Calculated properties

YNi4B (P6/mmm)
functional: r²SCAN
electron-phonon coupling strength: 0.23
relative contribution of the three lowest phonon branches to λ: 19 %
superconducting T_c: 0.00 K
superconducting critical temperature T_c (anisotropic calculation): 0.00 K
electronic specific heat coefficient γ including electron-phonon enhancement: 6.3 mJ/(K² mol of formula units)
DOS at E_F summed over both spin channels: 0.36 per eV per atom
measured: Sommerfeld coefficient 14.1 mJ/(mol K²) (at a low temperature, from the heat capacity)

Ir1 La1 Si1 (P213, cubic)
functional: r²SCAN
electron-phonon coupling strength: 0.33
relative contribution of the three lowest phonon branches to λ: 22 %
superconducting T_c: 0.00 K
superconducting critical temperature T_c (anisotropic calculation): 0.00 K
electronic specific heat coefficient γ including electron-phonon enhancement: 2.8 mJ/(K² mol of formula units)
DOS at E_F summed over both spin channels: 0.29 per eV per atom
measured: superconducting temperature 2.3 K (Ir1 La1 Si1 (ZrOS) type), Sommerfeld coefficient 2.799 mJ/(mol K²) (at a low temperature, from the heat capacity, on a polycrystal)